{"compound": "MoMnRh2", "space_group": "P4/mmm", "system": "double counting: fixed, kelvin: 600", "method": "PBEsol+DMFT at 600 K with a fixed double counting, paramagnetic", "paramagnet's gap by DMFT [eV]": 0.0, "paramagnet's largest lasting local moment along one axis by DMFT [μB]": 3.7, "largest instantaneous local moment along one axis by DMFT [μB]": 3.82}
{"compound": "V2Mn2AlC3", "space_group": "P6_3/mmc", "system": "double counting: fixed, kelvin: 600", "method": "PBEsol+DMFT at 600 K with a fixed double counting, paramagnetic", "paramagnet's gap by DMFT [eV]": 0.0, "mass enhancement by DMFT": 1.7, "electronic heat capacity coefficient γ by DMFT, per formula unit [mJ/(mol K²)]": 25.8, "paramagnet's largest lasting local moment along one axis by DMFT [μB]": 0.6, "largest instantaneous local moment along one axis by DMFT [μB]": 2.01}
{"compound": "Pt2Mo-type VNi2", "system": "double counting: fixed, kelvin: 600", "method": "PBEsol+DMFT at 600 K with a fixed double counting, paramagnetic", "paramagnet's gap by DMFT [eV]": 0.0, "mass enhancement by DMFT": 1.4, "electronic heat capacity coefficient γ by DMFT, per formula unit [mJ/(mol K²)]": 8.3, "paramagnet's largest lasting local moment along one axis by DMFT [μB]": 0.2, "largest instantaneous local moment along one axis by DMFT [μB]": 1.89}
{"compound": "MgCoO3", "space_group": "R-3", "system": "double counting: following, kelvin: 600", "method": "PBEsol+DMFT at 600 K, paramagnetic", "paramagnet's gap by DMFT [eV]": 0.3, "paramagnet's largest lasting local moment along one axis by DMFT [μB]": 1.0, "largest instantaneous local moment along one axis by DMFT [μB]": 1.55}
{"compound": "YCu5O8Cl", "space_group": "Immm", "system": "double counting: following, kelvin: 600", "method": "PBEsol+DMFT at 600 K, paramagnetic", "paramagnet's gap by DMFT [eV]": 0.0, "mass enhancement by DMFT": 2.6, "electronic heat capacity coefficient γ by DMFT, per formula unit [mJ/(mol K²)]": 37.0, "paramagnet's largest lasting local moment along one axis by DMFT [μB]": 0.5, "largest instantaneous local moment along one axis by DMFT [μB]": 0.89}
{"compound": "CoFeS4", "space_group": "P21/c", "system": "double counting: fixed, kelvin: 600", "method": "PBEsol+DMFT at 600 K with a fixed double counting, paramagnetic", "paramagnet's gap by DMFT [eV]": 0.0, "mass enhancement by DMFT": 2.9, "electronic heat capacity coefficient γ by DMFT, per formula unit [mJ/(mol K²)]": 34.3, "paramagnet's largest lasting local moment along one axis by DMFT [μB]": 0.8, "largest instantaneous local moment along one axis by DMFT [μB]": 1.49}
{"compound": "triiron tetraoxide", "space_group": "I4_1/amd", "system": "double counting: fixed, kelvin: 600", "method": "PBEsol+DMFT at 600 K with a fixed double counting, paramagnetic", "paramagnet's gap by DMFT [eV]": 0.0, "paramagnet's largest lasting local moment along one axis by DMFT [μB]": 4.0, "largest instantaneous local moment along one axis by DMFT [μB]": 4.03}
{"compound": "MnFeCoPt", "space_group": "F-43m", "system": "double counting: fixed, kelvin: 600", "method": "PBEsol+DMFT at 600 K with a fixed double counting, paramagnetic", "paramagnet's gap by DMFT [eV]": 0.0, "paramagnet's largest lasting local moment along one axis by DMFT [μB]": 3.7, "largest instantaneous local moment along one axis by DMFT [μB]": 3.88}
{"compound": "α-Sr2CrO4", "space_group": "I4/mmm", "system": "u: 8.5, double counting: following, kelvin: 600", "experimental value": "Sr2CrO4 (I4/mmm): band gap 0.3 eV (film, in-plane optical conductivity)", "method": "PBEsol+DMFT at 600 K with U = 8.5 eV, paramagnetic", "paramagnet's gap by DMFT [eV]": 0.0, "paramagnet's largest lasting local moment along one axis by DMFT [μB]": 1.9, "largest instantaneous local moment along one axis by DMFT [μB]": 2.31}
{"compound": "CoGeO4", "space_group": "Cmmm", "system": "double counting: fixed, kelvin: 600", "method": "PBEsol+DMFT at 600 K with a fixed double counting, paramagnetic", "paramagnet's gap by DMFT [eV]": 0.0, "mass enhancement by DMFT": 2.7, "electronic heat capacity coefficient γ by DMFT, per formula unit [mJ/(mol K²)]": 26.2, "paramagnet's largest lasting local moment along one axis by DMFT [μB]": 0.8, "largest instantaneous local moment along one axis by DMFT [μB]": 1.52}
{"compound": "CrNi", "space_group": "P4/mmm", "system": "double counting: fixed, kelvin: 600", "method": "PBEsol+DMFT at 600 K with a fixed double counting, paramagnetic", "paramagnet's gap by DMFT [eV]": 0.0, "mass enhancement by DMFT": 1.8, "electronic heat capacity coefficient γ by DMFT, per formula unit [mJ/(mol K²)]": 13.4, "paramagnet's largest lasting local moment along one axis by DMFT [μB]": 0.9, "largest instantaneous local moment along one axis by DMFT [μB]": 2.30}
{"compound": "Heusler Co2HfSn", "space_group": "Fm-3m", "system": "double counting: fixed, kelvin: 600", "method": "PBEsol+DMFT at 600 K with a fixed double counting, paramagnetic", "paramagnet's gap by DMFT [eV]": 0.0, "mass enhancement by DMFT": 2.1, "electronic heat capacity coefficient γ by DMFT, per formula unit [mJ/(mol K²)]": 24.4, "paramagnet's largest lasting local moment along one axis by DMFT [μB]": 0.5, "largest instantaneous local moment along one axis by DMFT [μB]": 1.44}
{"compound": "RbMnCoH6", "space_group": "Imma", "system": "double counting: fixed, kelvin: 600", "method": "PBEsol+DMFT at 600 K with a fixed double counting, paramagnetic", "paramagnet's gap by DMFT [eV]": 0.0, "paramagnet's largest lasting local moment along one axis by DMFT [μB]": 3.8, "largest instantaneous local moment along one axis by DMFT [μB]": 3.94}
{"compound": "LiMnPdGe", "space_group": "F-43m", "system": "double counting: fixed, kelvin: 600", "method": "PBEsol+DMFT at 600 K with a fixed double counting, paramagnetic", "paramagnet's gap by DMFT [eV]": 0.0, "paramagnet's largest lasting local moment along one axis by DMFT [μB]": 3.8, "largest instantaneous local moment along one axis by DMFT [μB]": 3.90}
{"compound": "tetragonal Co2NiGa", "space_group": "I4/mmm", "system": "double counting: fixed, kelvin: 600", "method": "PBEsol+DMFT at 600 K with a fixed double counting, paramagnetic", "paramagnet's gap by DMFT [eV]": 0.0, "mass enhancement by DMFT": 2.2, "electronic heat capacity coefficient γ by DMFT, per formula unit [mJ/(mol K²)]": 53.3, "paramagnet's largest lasting local moment along one axis by DMFT [μB]": 0.8, "largest instantaneous local moment along one axis by DMFT [μB]": 1.59}
{"compound": "CsFeO2", "space_group": "I-42d", "system": "double counting: following, kelvin: 1200", "method": "PBEsol+DMFT at 1200 K, paramagnetic", "paramagnet's gap by DMFT [eV]": 3.8, "paramagnet's largest lasting local moment along one axis by DMFT [μB]": 4.6, "largest instantaneous local moment along one axis by DMFT [μB]": 4.67}